Task: estimate the r2SCAN+U result for V4MnK2O12 in P21/c.
Answer: cell volume per atom 16.1 A^3/atom
Experiment gives it a volume of 16.21 Å³/atom (diffraction).

Task: estimate the BEEF-vdW result for SnInLa3CaGe4 in Pm.
Answer: cell volume per atom 26.7 A^3/atom

Task: estimate the r²SCAN result for GaCo2As in P21.
Answer: cell volume per atom 12.6 A^3/atom

Task: estimate the r2SCAN+rVV10 result for InRbFr2I6 in Fm-3m.
Answer: cell volume per atom 49.3 A^3/atom

Task: estimate the r²SCAN result for MgCN2 in R-3m (at 8 GPa).
Answer: cell volume per atom 10.1 A^3/atom

Task: estimate the r²SCAN result for SrMgCo2Ge2 in P-3m1.
Answer: cell volume per atom 18.4 A^3/atom

Q: What does LDA give for MoW2S2Se2Te2 in P3m1?
A: The cell volume per atom is 20.7 A^3/atom.

Task: estimate the PBEsol result for TaGa2SbO8 in Cmmm (under an applied pressure of 3 GPa).
Answer: cell volume per atom 10.8 A^3/atom

Q: What does PBEsol give for Cd2OTe in I-42d (-1.5% biaxial strain in the (001) plane)?
A: The cell volume per atom is 23.1 A^3/atom.

Q: What does r2SCAN+rVV10 give for SrRb6Cl8 in Fm-3m?
A: The cell volume per atom is 37.0 A^3/atom.

Q: What does BEEF-vdW give for In3Ga in I4/mmm?
A: The cell volume per atom is 26.7 A^3/atom.

Task: estimate the PET-OMat-S (machine-learned potential) result for Pb4Sn3Te7 in R3m (-1.2% biaxial strain in the (0001) plane).
Answer: cell volume per atom 34.1 A^3/atom

Task: estimate the r²SCAN result for Cr2GaGe in Pmm2.
Answer: cell volume per atom 16.5 A^3/atom

Q: What does r²SCAN give for TcLaO5 in Cc?
A: The cell volume per atom is 15.4 A^3/atom.

Task: estimate the PBEsol result for cadmium cyanamide in R-3m (biaxially strained by +1.6% in the (11-20) plane).
Answer: cell volume per atom 13.2 A^3/atom
As measured, unstrained CdCN2 (R-3m) has a volume of 13.10 Å³/atom (diffraction).

Q: What does r²SCAN give for α-gadolinium metaborate?
A: The cell volume per atom is 9.8 A^3/atom.
In the lab, it shows a volume of 9.81 Å³/atom (diffraction).